First-principles data

Q: What does HSE06 give for MgCd2SeSTe (space group Cm) (+1% biaxial strain in the (001) plane)?
A: The longest distance from Mg to its first shell of neighbours is 2.773 Å and the strain normal to the (001) plane is -1.182 %.

Q: What does r²SCAN+U give for Na3Zn2NiF9 (space group P-3m1)?
A: The magnetic moment is 0.0 μB per atom.

Task: estimate the HSE06 result for ordered Mg0.5Hg0.5Se (space group I-42d) (+1% uniaxial strain along [001]).
Answer: lowest optical phonon at the zone centre (negative if imaginary) 32.68 cm⁻¹

Q: What does r²SCAN give for BaSrPt8B2 (space group P6/mmm)?
A: The mean Bader charge (Ba) is 1.30 e, the mean Bader charge (Sr) is 1.48 e, the mean Bader charge (Pt) is -0.42 e and the mean Bader charge (B) is 0.30 e.

Q: What does r²SCAN+rVV10 give for C32H16GeI2N8 (space group P-1)?
A: The hole mass (at 13° from [110]) is 3.0 m_e, the hole mass (at 14° from [10−1]) is 6.3 m_e and the hole mass (at 9° from [1−11]) is 19 m_e.

Q: What does HSE06 give for ZrRu4Sn3 (space group I4/mmm)?
A: The calculated band gap with spin-orbit coupling is 0.00 eV.

Task: estimate the r²SCAN+rVV10 result for Y5SiBi4 (space group I4/m).
Answer: states at the Fermi level 0.26 per eV per atom

Task: estimate the r²SCAN+rVV10 result for CoNbTe2 (space group Cmce).
Answer: calculated layer band gap 0.00 eV

Task: estimate the r²SCAN+rVV10 result for orthorhombic Ru5Si3(010)/cubic ZnS(100).
Answer: shortest distance across 2.23 Å

Q: What does r²SCAN+SOC give for Rb2CaP2O6 (space group R-3m)?
A: The valence spin splitting is 0.00 meV, the valence spin splitting coefficient α is 0.00 eV Å, the conduction spin splitting is 0.00 meV and the conduction spin splitting coefficient α is 0.00 eV Å.

Q: What does r²SCAN+rVV10 give for Ba3BiO (space group Pm-3m)?
A: The interband ε2 (3 eV) is 10 and the interband ε2 (5 eV) is 3.9.

Q: What does r²SCAN+U+rVV10 give for a CuTaO3(11-1) slab (space group P2_1/c)?
A: The surface energy is 1.0 J/m².

Q: What does r²SCAN with HSE06 band edges give for Al on Si's site in Ca3In2Si3O12 (space group Ia-3d) (remark: further charges may be stable)?
A: The zero phonon line (electron capture at charge 0) is 4.04 eV, the relaxation energy (electron capture at charge 0) is 1.44 eV, the mean phonon energy (electron capture at charge 0) is 57 meV, the lower bound on the Huang Rhys factor (electron capture at charge 0) is 25.0, the classical barrier to nonradiative capture (electron capture at charge 0) is 1.18 eV and the emission peak if radiative (electron capture at charge 0) is 2.61 eV.

Task: estimate the r²SCAN result for Mo3Co2AsN (space group Fd-3m).
Answer: bulk modulus 279 GPa

Task: estimate the r²SCAN result for IrPt2Zn3 (space group Cmmm).
Answer: states at the Fermi level per eV per atom of its element (Ir 5d) 0.24, states at the Fermi level per eV per atom of its element (Pt 5d) 0.12 and states at the Fermi level per eV per atom of its element (Zn 3d) 0.009

Task: estimate the r²SCAN+rVV10 with HSE06 band edges result for SnSe(100) (Pnma) on top of rhombohedral SrNiF6(11-20).
Answer: valence offset (film less substrate) 3.13 eV and conduction offset (film less substrate) 0.282 eV

Q: What does HSE06 give for FrPbAs (space group R3m)?
A: The calculated band gap is 0.8 eV.

Task: estimate the PBEsol result for Ca4Cu4SbAs3 (space group I4mm) (at 5 GPa).
Answer: volume 18 Å³ per atom

Task: estimate the r²SCAN result for a monoclinic LaVO4(011) slab.
Answer: surface ionization energy 7.3 eV

Q: What does r²SCAN+rVV10 give for BNO4 (space group P21)?
A: The shear modulus is 11 GPa and the Young's modulus is 26 GPa.

Task: estimate the r²SCAN+rVV10 result for the (111) surface of KNa2Sb (space group Fm-3m).
Answer: surface ionization energy 2.2 eV

Q: What does r²SCAN give for Ni2CuSn4 (space group R-3m)?
A: The states at Fermi level with spin-orbit coupling is 0.33 per eV per atom.

Q: What does r²SCAN give for La3YCu2O8 (space group P4mm)?
A: The electron effective mass is 0.78 electron masses.

Task: estimate the r²SCAN result for Sc2PdGa (space group Pmma).
Answer: states at the Fermi level per eV per atom of its element (Sc 3d) 0.65, states at the Fermi level per eV per atom of its element (Pd 4d) 0.16, states at the Fermi level per eV per atom of its element (Ga 4s) 0.023 and states at the Fermi level per eV per atom of its element (Ga 4p) 0.28

Q: What does r²SCAN+SOC give for LiScS2 (space group R-3m)?
A: The undoped Seebeck coefficient (900 K) is -214 μV/K.

Task: estimate the r²SCAN result for ordered Mg1.5Zn2.5Ag (space group P-1).
Answer: resistivity times mean free path along worst axis 19.7 ×10⁻¹⁶ Ω m²

Q: What does HSE06 give for Al migration by the vacancy mechanism in BN (zinc-blende, on B's site, paired with a vacancy of B, charge -3) (remark: this method missed its lab check)?
A: The migration barrier (in all three dimensions) is 3.36 eV.

Q: What does PBEsol give for a neutral vacancy on the tellurium sublattice (next to 4 Ga and 2 In) in In2GaTe2Se (space group I4mm) (30-atom cell)?
A: The density of states within about 0.4 eV of the Fermi level is 0.334 states/eV per atom.

Task: estimate the r²SCAN result for ZrAl (space group Pbcm).
Answer: absorption of a small sphere in water (400 to 700 nm) 16 μm²/μm³ and absorption of a small sphere in water (700 to 1350 nm) 4.7 μm²/μm³

In experiments on Cu2As2O7 (C2/c), the Néel temperature is 10 K (roughly, from the magnetic susceptibility, on a single crystal).
Q: What does r²SCAN give for alpha-Cu2As2O7?
A: The Neel temperature is 60 K, the mean field temperature is 115 K and the Curie Weiss temperature is -113 K.

Task: estimate the PET-OMat-S (machine-learned potential) result for CrW2CN2 (space group I4/mmm).
Answer: lowest optical phonon at the zone centre (negative if imaginary) -73.84 cm⁻¹

Q: What does HSE06 with spin-orbit coupling where it matters, over all directions give for double perovskite Nd2MgTiO6 (remark: without spin-orbit coupling)?
A: The electron effective mass is 2.05 electron masses.